DFT results

r2SCAN meta-GGA run on rhombohedral calcium manganese scandium selenide Ca₃MnSc₃Se₈ in R3̄m finished: Mn 3d electron count per atom (filled states) = 5.3, band center ε_3d − E_F of occupied Mn states = -3.78 eV, Sc 3d electron count per atom (filled states) = 1.7, Se 4p electron count per atom (filled states) = 5.1, band center ε_4p − E_F of occupied Se states = -3.97 eV
r2SCAN with HSE06 band edges run on NbFeSb in F-43m, O on Sb's site, in the growth that favours it most (remark: further charges may be stable) finished: defect formation energy at the valence band maximum (q = -1) = 7.00 eV, defect formation energy at the valence band maximum (q = -2) = 8.14 eV, defect formation energy at the valence band maximum (q = -3) = 9.04 eV
r2SCAN meta-GGA run on ST12 germanium (remark: without LO-TO splitting) finished: highest-frequency Γ mode without LO–TO splitting = 285 cm-1; vs measured: Ge (diamond cubic, Fd-3m): highest zone-centre phonon 300.5 cm⁻¹ (300 K, micro-Raman spectroscopy)
HSE06 hybrid DFT run on monoclinic calcium vanadium oxide Ca₅VO₆ in C2/m, +2% [010] uniaxial strain, lateral dimensions fixed (remark: not the ground state) finished: theoretical bandgap energy = 2.82 eV
HSE06 hybrid DFT run on cubic Pr₃Au₃Bi₄ intermetallic in I4̄3d (remark: 4f levels left out) finished: theoretical bandgap energy = 0.74 eV
PET-OMAD-S (machine-learned potential) run on Ag2HgGeSSe3 in Cm, +1% biaxial strain in the (001) plane finished: ΔE vs. the undeformed cell = 0.685 meV atom⁻¹, mean in-plane normal stress in the tension-positive convention = 0.439 GPa
r2SCAN+rVV10 shifted to the HSE06 gap run on monoclinic K₂TeSe₄ in C2/m finished: theoretical E_onset − E_g = 0.18 eV, optical absorption edge at 10 μm⁻¹ (direct transitions only) = 1.98 eV, direct optical absorption coefficient α at λ = 589 nm = 12 per μm, photovoltaic efficiency limit of a 0.5 μm film from direct optical transitions = 25.6 %
r2SCAN meta-GGA run on tetragonal francium copper chloride Fr₂CuCl₅ in P4/mmm, (001) plane strained biaxially by -0.75% (remark: doubtful: the k-mesh, or the interpolation on it, may be too coarse) finished: net magnetic moment μ = 0.15 μB/atom
r2SCAN with HSE06 band edges run on SrSeO4 in P21/c, Li on Sr's site finished: charge-state transition level (0/-) referenced to the VBM = 1.72 eV, charge-state transition level (0/-) under the CBM = 4.24 eV
HISS run on tetragonal nickel silver selenide Ni₅AgSe in P4/mmm finished: V/N = 12.5 Å^3/atom
r2SCAN+rVV10 run on monoclinic barium calcium bismuth selenide Ba₃CaBi₆Se₁₃ in P2₁/m finished: average Bader charge of Ba = 1.46 e, average Bader charge of Ca = 1.50 e, average Bader charge of Bi = 1.13 e, average Bader charge of Se = -0.98 e
r2SCAN meta-GGA run on trigonal PdAuPtSn₂ intermetallic in P3m1 (remark: without LO-TO splitting) finished: highest-frequency Γ mode without LO–TO splitting = 192 cm-1